Computed values

Compound & Symmetry & System & Functional & Remark & Result & experiment \\
\hline
CH3CeO7S & No. 76 & - & r²SCAN+U & - & number of electrons in occupied 2p states per C atom 1.9; occupied C 2p band centre relative to the VBM -7.90 eV; number of electrons in occupied 3p states per S atom 1.2; occupied S 3p band centre relative to the VBM -8.12 eV; number of electrons in occupied 2p states per O atom 4.8; occupied O 2p band centre relative to the VBM -4.99 eV & - \\
Ta2WSe6 & No. 12 & - & r²SCAN+rVV10 & - & imaginary part of the interband dielectric function at 3 eV 7.2; imaginary part of the interband dielectric function at 5 eV 9.7 & - \\
K3AlF6 (potassium hexafluoroaluminate) & No. 87 & constrained to the Rb3AlF6 lattice & evGW@r²SCAN & - & computed band-gap energy 11.33 eV & - \\
Y3Ir2Si4 & No. 12 & - & r²SCAN & - & intraband plasma frequency 3.76 eV; v_F,rms 4.33 ×10⁵ m/s; resistivity–mean free path product (ρλ) 16.6 ×10⁻¹⁶ Ω m²; min. plasma freq. 2.22 eV; maximum plasma frequency 5.04 eV; electrical resistivity times electron mean free path (ρ·λ) for transport along the best axis 9.87 ×10⁻¹⁶ Ω m² & - \\
Zr2CoSb & No. 11 & - & r²SCAN & - & maximum local spin magnetic moment μ_spin within a sphere 1.22 Bohr magnetons & - \\
Ba2NBr & R-3m & - & r²SCAN+rVV10 & - & Ba c-axis RMS displacement at 298 K 0.102 Å; rms displacement of Ba perpendicular to c at 298 K 0.112 Å; N c-axis RMS displacement at 298 K 0.147 Å; rms displacement of N perpendicular to c at 298 K 0.140 Å; Br c-axis RMS displacement at 298 K 0.110 Å; rms displacement of Br perpendicular to c at 298 K 0.135 Å & - \\
Rb4NaCe3S8 & No. 166 & - & r²SCAN+rVV10 & - & transport spin polarization 100 % & - \\
InSnF4 & No. 2 & - & r²SCAN & - & m_h* (6° from b) 0.72 mₑ; m_h at 7° to [100] 1.5 mₑ; hole eff. mass (5° from ab-plane normal) 7.9 mₑ & - \\
SrIrNiB2 & No. 119 & - & GGA-PBEsol & - & electronic density of states near the Fermi level (within about 0.2 eV) 0.358 states/eV per atom; Voigt–Reuss–Hill shear modulus 73.15 GPa; polycrystalline Young's modulus (Hill) 176.4 GPa; elastic stiffness constant C11 236.4 GPa; elastic stiffness constant C12 76.54 GPa; elastic stiffness constant C13 46.68 GPa & - \\
Sr2MgP2 & No. 36 & - & HSE06 & - & E_form -1.16 eV atom⁻¹ & - \\
perovskite calcium zirconium sulfide & - & Zr_i, defect formation energy minimized over growth conditions & r²SCAN with HSE06 band edges & further charges may be stable & formation energy (charge +4, Fermi level at VBM) -3.81 eV; formation energy (charge +3, Fermi level at VBM) -2.36 eV; formation energy (charge +2, Fermi level at VBM) -0.67 eV; formation energy (charge +1, Fermi level at VBM) 1.22 eV & - \\
Pd8AuSn6 & R-3 & - & r²SCAN & - & intraband plasma frequency 5.37 eV; v_F,rms 7.51 ×10⁵ m/s; resistivity–mean free path product (ρλ) 13.5 ×10⁻¹⁶ Ω m²; min. plasma freq. 5.09 eV; maximum plasma frequency 5.90 eV; electrical resistivity times electron mean free path (ρ·λ) for transport along the best axis 11.9 ×10⁻¹⁶ Ω m² & - \\
Ir6Sn5Bi & No. 189 & - & r²SCAN & - & intrinsic (phonon-limited) resistivity along the easy transport direction at room temperature 11.23 μΩ·cm; resistivity anisotropy ρ_max/ρ_min 1.64; ρ_ph(77 K) from Ziman's formula with r2SCAN 2.64 μΩ·cm; temperature coefficient of resistivity (TCR) due to electron-phonon scattering at room temperature, calculated with r2SCAN 0.346 % per K; electron transport lifetime τ_tr at room temperature (Drude model, r2SCAN) 12.0 fs; r2SCAN plasma frequency 5.62 eV & - \\
RhPt2Zn3 & No. 123 & - & MACE-MPA-0 (machine-learned potential) & - & elastic stiffness constant C11 165.3 GPa; elastic stiffness constant C12 173.2 GPa; elastic stiffness constant C13 154.5 GPa; elastic stiffness constant C33 214.8 GPa; elastic stiffness constant C44 85.63 GPa & - \\
InGaAs2 & I-42d & As vacancy & r²SCAN+rVV10 with HSE06 band edges & further charges may be stable & trap level E_t − E_v (+/-) 0.83 eV; trap depth E_c − E_t (+/-) 0.03 eV & - \\
alpha-Sn & Fd-3m & +1.6% uniaxial strain along [001] & r²SCAN & - & cell volume per atom 35.6 Å^3/atom & unstrained Sn (Fd-3m): volume = 34.19 Å³/atom (diffraction) \\
MgAg8In2 & No. 12 & - & r²SCAN & - & Re ε_r at 633 nm wavelength -16; ε″(633 nm) 13 & - \\
BaNi2Ge2 & No. 62 & (010) face, outermost layer a half-occupied layer of Ba, subsurface Ge & r²SCAN & - & workfunction 1.34 eV & - \\
Ba3Al2S6 & C2/c & holes & HSE06+SOC & - & Seebeck coefficient (1e+18 cm⁻³ doping, 600 K) 660 uV/K; Seebeck coefficient (1e+19 cm⁻³ doping, 600 K) 462 uV/K; Seebeck coefficient (1e+20 cm⁻³ doping, 600 K) 268 uV/K; Seebeck coefficient (1e+21 cm⁻³ doping, 600 K) 98 uV/K & - \\
cotunnite-type calcium hydride & - & Ag_Ca, defect formation energy minimized over growth conditions & r²SCAN with HSE06 band edges & further charges may be stable & formation energy (charge +3, Fermi level at VBM) -0.61 eV; formation energy (charge +2, Fermi level at VBM) 1.26 eV; formation energy (charge +1, Fermi level at VBM) 2.09 eV; formation energy (charge 0, Fermi level at VBM) 3.86 eV; formation energy (charge -1, Fermi level at VBM) 5.41 eV; formation energy (charge -2, Fermi level at VBM) 9.73 eV & - \\
Hf (hafnium) & No. 63 & - & r²SCAN & - & unscreened Drude plasma energy 3.65 eV; minimum unscreened plasma energy over polarizations 3.43 eV; lowest volume plasmon energy E_p 8.97 eV; solar absorptance at zero transmittance 42 %; T_lum (film thickness 10 nm) 19 %; hyperbolic spectral bandwidth Δ(ħω) 0.00 eV & - \\
Hf2GaC & R-3m & on the lattice of Ti2GaC & optB86b-vdW & - & electronic density of states near the Fermi level (within about 0.2 eV) 0.325 states/eV per atom; average Fermi velocity 5.680 10⁵ m/s & - \\
CsAg3ZrTe4 & No. 11 & - & r²SCAN+rVV10 & - & number of electrons in occupied 5p states per Cs atom 6.0; occupied Cs 5p band centre relative to the VBM -8.71 eV; number of electrons in occupied 4d states per Ag atom 9.9; occupied Ag 4d band centre relative to the VBM -4.27 eV; number of electrons in occupied 4d states per Zr atom 3.0; occupied Zr 4d band centre relative to the VBM -2.19 eV & - \\
Y2GeI2 & R-3m & temperature: 900, carriers: electrons, doping: 19 & strained cells' stresses (r²SCAN+D4) & - & P-wave modulus M as provided to AMSET 45 GPa & - \\